[r²SCAN] CsRbPb2F6 in Amm2: volume = 21.9 Å³ per atom
[PET-OMat-S (machine-learned potential)] antifluorite sodium oxide: volume = 14.6 Å³ per atom; vs measured: volume 14.25 Å³/atom (diffraction)
[HSE06] NaMgAlP2 in P3m1: volume = 20.7 Å³ per atom
[PET-OMat-S (machine-learned potential)] Pt2Ti2GeSi in P-4m2, tetragonal, under biaxial strain of -0.75% in the (001) plane: volume = 17.4 Å³ per atom
[GGA-PBE] ferroelectric lithium niobate: volume = 10.9 Å³ per atom; vs measured: volume 10.62 Å³/atom (diffraction)
[r²SCAN] Sc2O in I41/amd, tetragonal: volume = 15.6 Å³ per atom
[r²SCAN] cubic gallium phosphide: volume = 20.6 Å³ per atom; vs measured: volume 20.24 Å³/atom (diffraction)
[r²SCAN+U] CeAgCs2I6 in Fm-3m, cubic: volume = 46.4 Å³ per atom
[r²SCAN+rVV10] Mg2SrRaSe4 in Cm, monoclinic: volume = 28.8 Å³ per atom
[GGA-PBEsol] AlCuIr2 in P3m1, trigonal: volume = 13.5 Å³ per atom
[LDA] full-Heusler SnNi2Ti: volume = 13.3 Å³ per atom; vs measured: volume 14.11 Å³/atom (diffraction)
[r²SCAN] SrScO(BO3) in Pnma: volume = 12.5 Å³ per atom
[HSE06+D3] Ga4P4Se3S13 in P1, triclinic: volume = 22.7 Å³ per atom
[r²SCAN+rVV10] Bi2Mn4Se7 in R3m: volume = 23.2 Å³ per atom
[GGA-PBEsol] CsCl-type PtSc: volume = 17.3 Å³ per atom; vs measured: volume 17.48 Å³/atom (diffraction)
[r²SCAN] LiSn2As3 in Cmc21: volume = 27.1 Å³ per atom
[MACE-MPA-0 (machine-learned potential)] anti-CdI2-type tantalum hemicarbide, +1% axial strain in the [0001] direction: volume = 13.9 Å³ per atom; vs measured: unstrained Ta2C (P-3m1): volume 13.77 Å³/atom (293 K, diffraction)
[r²SCAN] MnVP in P-62m, hexagonal: volume = 12.1 Å³ per atom
[AM05] L11 PtCu in R-3m: volume = 13.3 Å³ per atom
[PBE+D3(BJ)] 2H-tin disulfide in P-3m1, trigonal: volume = 22.5 Å³ per atom
[GGA-PBE] LiCaAlF6 in P-31c: volume = 12.1 Å³ per atom; vs measured: volume 11.57 Å³/atom (diffraction)
[r²SCAN] Cs4Pb4Sn5 in I4mm: volume = 46.8 Å³ per atom
[r²SCAN+rVV10] LiAgO2 in P21/m: volume = 11.6 Å³ per atom
[PW91] Mo in Im-3m, +0.8% biaxial strain in the (001) plane: volume = 16.0 Å³ per atom; vs measured: unstrained Mo (Im-3m): volume 15.59 Å³/atom (diffraction)